Computed values

Task: estimate the PET-OMAD-S (machine-learned potential) result for oldhamite (CaS).
Answer: mean linear expansion coefficient α at room temperature 12.15 ppm/°C, mode-averaged Grüneisen parameter at room temperature 1.290, Cp (300 K) 46.78 J/(mol K) and entropy (298.15 K) 56.72 J/(mol K)
In experiments on it, the linear thermal expansion coefficient is 17 10⁻⁶/K (rock salt, 298 K), the heat capacity is 47.4 J/(mol K) (300 K) and the standard entropy is 56.5 J/(mol K) (B1, 298 K).

Task: estimate the DFT-LDA result for rock-salt LiBr.
Answer: mean linear expansion coefficient α at room temperature 38.63 ppm/°C, mode-averaged Grüneisen parameter at room temperature 1.875, Cp (300 K) 49.82 J/(mol K) and entropy (298.15 K) 69.10 J/(mol K)
In the lab, it shows a linear thermal expansion coefficient of 48.9 10⁻⁶/K (295 K, compiled room-temperature measurements), a Grüneisen parameter of 1.88 (NaCl structure, 298 K, thermodynamic), a heat capacity of 48.94 J/(mol K) (298.15 K) and a standard entropy of 74.3 J/(mol K) (298 K).

Q: What does GGA-PBEsol give for BeCu (space group R-3m, No. 166)?
A: The mean linear expansion coefficient α at room temperature is 13.20 ppm/°C, the mode-averaged Grüneisen parameter at room temperature is 1.696, the Cp (300 K) is 42.18 J/(mol K) and the entropy (298.15 K) is 44.78 J/(mol K).

Q: What does GGA-PBEsol give for Au?
A: The mean linear expansion coefficient α at room temperature is 14.67 ppm/°C, the mode-averaged Grüneisen parameter at room temperature is 3.193, the Cp (300 K) is 25.74 J/(mol K) and the entropy (298.15 K) is 48.15 J/(mol K).
In the lab, it shows a linear thermal expansion coefficient of 14.2 10⁻⁶/K (annealed), a Grüneisen parameter of 3.03 (fcc, 298 K, from expansion, compressibility and heat capacity), a heat capacity of 25.6 J/(mol K) (fcc) and a standard entropy of 47.4 J/(mol K) (fcc, 298 K).